Calculated properties

Ca6Ni5O15 (P21) | r²SCAN+U | net spin moment 0.00 μB/atom
PdPb2 (I4/mcm) | r²SCAN+rVV10 | net spin moment 0.00 μB/atom
monoclinic CaPrMgFeO6 (P21) | r2SCAN meta-GGA (remark: 4f moments left out) | net spin moment 0.00 μB/atom
trigonal germanium(IV) selenide (P-3m1) | r²SCAN+rVV10 | net spin moment 0.00 μB/atom
Rb3S2F (P4/mmm) | r²SCAN+rVV10 | net spin moment 0.00 μB/atom
monoclinic Li3Fe2RhO6 (C2/m) | r²SCAN+U | net spin moment 0.00 μB/atom
orthorhombic Sc6CrRu5 (Cmmm) | r2SCAN meta-GGA | net spin moment 0.00 μB/atom
tetragonal UBiTe (P4/nmm) | r2SCAN meta-GGA | net spin moment 0.94 μB/atom; vs measured: saturation moment per atom 0.7333 μB (single crystal, along c, 2 K, VSM magnetisation against field)
tetragonal Sr2Fe2OS2Cl2 (I4/mmm), [001] axis strained uniaxially by -2% | DFT (PBEsol) | net spin moment 0.88 μB/atom
cubic perovskite strontium ferrate(IV) | r2SCAN meta-GGA | net spin moment 0.78 μB/atom; vs measured: saturation moment per atom 0.7 μB (in a saturating field, 4 K, pulsed-field magnetization along [111])
rhombohedral CdNiC2O6 (R-3), (0001) in-plane biaxial strain of +1% | TASK | net spin moment 0.20 μB/atom
cubic Gd3Os4Ge13 (Pm-3n) | r2SCAN meta-GGA | net spin moment 0.00 μB/atom
TaNbS (P4/mmm) | r2SCAN meta-GGA | net spin moment 0.00 μB/atom
monoclinic strontium hydroxide fluoride (P21/m) | r2SCAN meta-GGA | net spin moment 0.00 μB/atom
ErAlH6 (R-3m) | DFT (PBEsol) | net spin moment 0.37 μB/atom
Y3ScO (Pm-3m) | r2SCAN meta-GGA | net spin moment 0.00 μB/atom